Computed values

amorphous Sn47In44W9 oxide | r2SCAN+rVV10 (remark: a learned potential made the glass; this method failed its lab check; its conductivities tend to be low) | Allen–Feldman (AF) thermal conductivity at T = 300 K 0.746 W/(m K) | thermal diffusivity D at T = 300 K 0.310 mm²/s
TlMg₂InCl₆ [C2/c] | r2SCAN+rVV10 | EFG Vzz (In) 1.68 ×10²¹ V/m² | asymmetry parameter η of the In EFG tensor 0.55 | In NQCC (absolute value) 31.3 MHz | position of the highest-frequency peak in the indium NQR spectrum 5.08 MHz
hexagonal La₂O₃ [P3̄m1], defect pair of a Ge-for-La substitution and a vacancy on the La sublattice | HSE06 hybrid DFT (remark: Ge_La–v_La can rearrange into a lower defect) | metastable (2-/-) CTL above the VBM 1.02 eV | metastable (2-/-) CTL below the CBM 4.29 eV | metastable (3-/2-) CTL above the VBM 4.51 eV | metastable (3-/2-) CTL below the CBM 0.79 eV
β-AlGaO3/β-Al0.75Ga1.25O3 on β-Ga2O3(001) | a dielectric-dependent hybrid + SOC | conduction band step from β-AlGaO₃ to β-Al₀.₇₅Ga₁.₂₅O₃ -0.261 eV | computed bandgap of β-AlGaO₃ 6.04 eV | computed bandgap of β-Al₀.₇₅Ga₁.₂₅O₃ 5.71 eV
Hf₂Au₂In [P4₂/mnm] | r2SCAN meta-GGA | shear modulus G 63.1 GPa | Young's modulus 165 GPa | Poisson's coefficient ν 0.31 | D_calc 14.5 g cm⁻³ | bulk modulus B 145 GPa | universal anisotropy index (5G_V/GR + KV/KR − 6) 0.12
amorphous Hf93Al7 oxynitride with 31% N | r2SCAN+rVV10 (remark: a learned potential made the glass; this method failed its lab check; its conductivities tend to be low) | κAF at 100 K 0.412 W/(m K) | κAF at 150 K 0.563 W/(m K) | κAF at 200 K 0.682 W/(m K) | κAF at 250 K 0.771 W/(m K) | κAF at 400 K 0.918 W/(m K) | κAF at 500 K 0.964 W/(m K)
Zn₃GaAl [P6₃mc] | r2SCAN meta-GGA | Al NQCC (absolute value) 0.905 MHz | position of the highest-frequency peak in the aluminum NQR spectrum 0.272 MHz
layered monoclinic GeS₂ | LAK | V/N 27 Å3/atom [experimental value: volume 25.78 Å³/atom (diffraction)]
LaInSnGe [Pmmm] | r2SCAN meta-GGA | minimum indium–tin bond distance d_min 3.22 Å | minimum lanthanum–germanium bond distance d_min 3.22 Å
MgGa2SiAs4 [I-42m] | r2SCAN meta-GGA | hole Fröhlich parameter αh 0.196 | E_bind of the hole polaron 7.1 meV | mean longitudinal optical phonon energy 36 meV
K₂VBr₆ [C2/m] | r2SCAN+U+rVV10 shifted to the HSE06 gap | computed energy difference ΔE (absorption onset minus band gap) 0.07 eV | direct absorption onset at α = 10 μm⁻¹ 1.85 eV | direct contribution to the absorption coefficient at 589 nm 19 per μm | ideal solar cell efficiency η (thickness L = 0.5 μm, direct absorption) 27.8 %
β-GaS [P6₃/mmc], geometry: r2SCAN-rVV10 | r2SCAN meta-GGA (remark: of the electrons alone, at long wavelengths) | n 2.42 | n_max − n_min 0.325 [experimental value: refractive index 2.715 (at 633 nm)]
Mg₄Sc₃S₈ [C2/m] | r2SCAN meta-GGA | daylight transmittance of a 10 nm film 90 % | bandwidth of hyperbolic dispersion 0.33 eV | mean imaginary dielectric constant ε₂ due to interband transitions at wavelengths of 800 to 2500 nm 0.28
AgMnF₄ [I4₁md] | r2SCAN+U shifted to the HSE06 gap | refractive index n (λ → ∞) 1.77 | optical permittivity ε_opt 3.12 | refractive index n (λ = 589 nm) 1.91 | birefringence Δn at long wavelengths 0.017 | birefringence (λ = 589 nm) 0.041 | Abbe number 4.0
K₃Y₃TeS₈ [R3̄m] | r2SCAN+rVV10 | energy above the convex hull 12 meV atom⁻¹ | cohesive energy Ec 4.61 eV/atom | D_calc 3.16 g cm⁻³ | formation energy with SOC -1.750 eV/atom
ordered Sr₀.₈Ca₀.₂O [I4/m] | r2SCAN meta-GGA | εs 19